First-principles data

Within GW (G0W0@r2SCAN), FRbS<sub>2</sub>Sn in P2<sub>1</sub>/m, no. 11 is found to have a theoretical direct gap E<sub>g</sub>,dir of 3.741 eV.
Within HSE06, S<sub>3</sub>Sc<sub>2</sub> in Fddd, no. 70 is found to have a theoretical E<sub>gap</sub> of 2.00 eV. As measured, it has a band gap of 2.53 eV (powder, diffuse reflection spectroscopy).
ScPt2In in P4/mmm was studied in PBEsol, where its density of states within about 0.2 eV of the Fermi energy equals 0.432 states/eV per atom, its G<sub>H</sub> equals 49.81 GPa, its modulus of elasticity (Hill average) equals 135.4 GPa, its single-crystal elastic constant C11 equals 194.5 GPa, its single-crystal elastic constant C12 equals 158.8 GPa and its single-crystal elastic constant C13 equals 119.0 GPa.
C14H12CuN6NiO2 in C2/c was studied in r2SCAN+rVV10, where its enthalpy of formation equals -0.07 eV/atom.
Within r2SCAN+rVV10, ClHRb in P2<sub>1</sub>/c, no. 14 is found to have a volume per atom of 29.9 Å3/atom.
Within r2SCAN+rVV10, Pb(111) on N-ended Ta2N(−12−11) (ε-Fe2N structure) is found to have an interfacial work of separation of 1.52 J/m², a W<sub>ad</sub> (capped at 2γ_metal) of 0.931 J/m², a contact angle of 0 ° and an interface spacing of 1.81 Å.
AgPd<sub>3</sub>Ti<sub>2</sub> in P4/mmm, no. 123 was studied in r²SCAN, where its average Ti Bader charge equals 1.51 e, its average Pd Bader charge equals -0.99 e and its average Ag Bader charge equals -0.04 e.
Within r²SCAN, Co<sub>4</sub>Ge<sub>4</sub>Ta in C2/m, no. 12 (remark: the magnetic order is undecided) is found to have a largest site-resolved magnetic moment of 0.59 Bohr magnetons, a spontaneous magnetization of 0.00 T, a magnitude of the spin polarization at the Fermi level of 0.00 % and a lowest energy among non-FM spin configurations, referenced to FM of -3 meV per magnetic atom.
Within r²SCAN, the (001) surface of ZrTiNi2Cu2Al2 in P-4m2 (ending in NiCu over TiAl) is found to have a WF of 4.61 eV.
Within r2SCAN+rVV10 shifted to the HSE06 gap, AlBrS in Pca2<sub>1</sub>, no. 29 is found to have a RI at 589 nm (along a) of 1.99, a RI at 589 nm (along b) of 2.01 and a refractive index along the c axis at 589 nm of 2.01.
Mn3Pt in P-4m2 was studied in r²SCAN, where its directionally averaged linear thermal expansion coefficient α<sub>L</sub> at 1000 K equals 13.3 10⁻⁶/K.
Within HSE06, Pb<sub>2</sub>Zr in P6<sub>2</sub>22, no. 180 is found to have an enthalpy of formation of -0.16 eV/atom.